Al1 N2 Sc1 (#156), (0001) biaxial strain, ε<sub>∥</sub> = -4.5%, ε<sub>⊥</sub> = 0 by hybrid DFT (HSE06) -> calculated lowest direct band-gap energy E<sub>dir</sub> 4.424 eV
AgCl6Cs2In double perovskite (Fm-3m, #225) by HSE06@PBE -> calculated lowest direct band-gap energy E<sub>dir</sub> 2.257 eV
S1 Se1 Sn1 (#156), ε<sub>biax</sub> = -1.6% in the (0001) plane by PBE+D3(BJ) -> calculated lowest direct band-gap energy E<sub>dir</sub> 0.755 eV
K1 O6 Sn2 Y1 (#123), lattice fixed to that of KYTi<sub>2</sub>O<sub>6</sub> by DFT-PBEsol -> calculated lowest direct band-gap energy E<sub>dir</sub> 4.040 eV
F6 Rb1 Sb1 (#148), lattice fixed to that of RbAsF<sub>6</sub> by HSE06@PBE -> calculated lowest direct band-gap energy E<sub>dir</sub> 7.895 eV
rock-salt KCl (Fm-3m) by GW (G0W0 from LDA) -> calculated lowest direct band-gap energy E<sub>dir</sub> 8.214 eV [experiment: band gap = 8.4 eV (rocksalt)]
In1 Na1 O2 (#166) by DFT-PBE -> calculated lowest direct band-gap energy E<sub>dir</sub> 0.893 eV [experiment: In1 Na1 O2 (rhombohedral delafossite, R-3m): band gap = 3.9 eV (powder, diffuse reflectance spectroscopy)]
monoclinic WO<sub>3</sub> (#14), +2% strain applied along the [010] axis by DFT (LDA) -> calculated lowest direct band-gap energy E<sub>dir</sub> 1.226 eV [experiment: unstrained WO3 (P21/c): smallest direct gap = 3.5 eV (direct optical gap, photoelectrochemical)]
Na3BaLuSe4 (P-43m) by HSE06@PBE -> calculated lowest direct band-gap energy E<sub>dir</sub> 3.433 eV
Ge1 O4 Si1 (#65), ε<sub>biax</sub> = +1.6% in the (001) plane by GW (G0W0 from PBE) -> calculated lowest direct band-gap energy E<sub>dir</sub> 4.835 eV
O1 Zn1 by RPBE -> calculated lowest direct band-gap energy E<sub>dir</sub> 1.077 eV [experiment: band gap = 3.34 eV]
half-Heusler ScPdSb (F-43m) by DFT-PBEsol -> calculated lowest direct band-gap energy E<sub>dir</sub> 1.199 eV